Calculated properties

* InIrS in Pmn2₁, orthorhombic: HSE06 computed band gap 0.90 eV
* Hf₂AlSn in P2₁/m, monoclinic: r²SCAN computed band gap 0.00 eV
* Hf2Zr2C3Cl2 in P-3m1: r2SCAN+D4 computed band gap 0.00 eV
* Fe₂CoGe in F4̄3m, cubic: r²SCAN computed band gap 0.00 eV
* BaVMnP₂ in I4̄m2, tetragonal, -2.25% biaxial strain in the (001) plane: HSE06 (remark: doubtful) computed band gap 0.00 eV
* C₈H₈Ag₂CoN₆O₁₁ in P1̄, triclinic: HSE06 computed band gap 3.45 eV
* CsRb₂GeF₇ in P4/mbm, tetragonal: r²SCAN computed band gap 5.46 eV
* Zn2In2GaGe in P-1, P-1 order with 67% unlike pairs: SOGGA computed band gap 0.00 eV
* Sc₄GeAs₂Se in P2/m, monoclinic: HSE06 computed band gap 0.00 eV
* Ga₃Br₅ in P1̄, triclinic: r2SCAN+rVV10 computed band gap 2.69 eV
* CsZnAs in P4/nmm: rSCAN (remark: doubtful: the gap is so narrow that the bands may be crossed or inverted) computed band gap 0.04 eV
* Hg₀.₄₈₆Zn₀.₅₁₄Se in F4̄3m, cubic, randomly substituted solid solution: HSE06 computed band gap 1.00 eV
* Bi₄GeSe₃ in P2/c, monoclinic: BEEF-vdW computed band gap 0.00 eV
* clinopyroxene MgGeO3 in C2/c: GW (G₀W₀@r2SCAN) computed band gap 5.80 eV [expt.: MgGeO3 (Pbca): optical gap 5.68 eV (polycrystal, 295 K, diffuse reflectance)]
* CaRu₂Ga₂B in P4/mmm, tetragonal: r²SCAN computed band gap 0.00 eV
* SrYRu₂Ge₂ in P4mm, tetragonal: HSE06 computed band gap 0.00 eV
* Ti4TaAg3 in P4/mmm: HSE06 computed band gap 0.00 eV
* tetragonal barium magnesium disilicate: r²SCAN computed band gap 5.20 eV [expt.: Ba2MgSi2O7 (phase not stated): band gap 7.44 eV (approximate, host of Eu-doped phosphor, photoluminescence excitation)]
* CdS₀.₇₅Se₀.₂₅ in P6₃mc, hexagonal, randomly substituted solid solution: HSE06 computed band gap 2.02 eV
* Rb3Ag2HgBr9 in P-3m1: HSE06 computed band gap 0.00 eV
* ScHfZn₂ in P4/mmm, tetragonal, (110) slab, 6.9 Å film: r²SCAN computed band gap 0.00 eV
* ordered Rb₀.₅Li₀.₅AcO₂ in Cmcm, orthorhombic: HSE06 computed band gap 4.33 eV
* ordered Sr₀.₂₅Ca₀.₇₅HfO₃ in Pm, monoclinic: r2SCANh computed band gap 5.87 eV
* BaHf(PO4)2 in P-3m1: HSE06 computed band gap 6.26 eV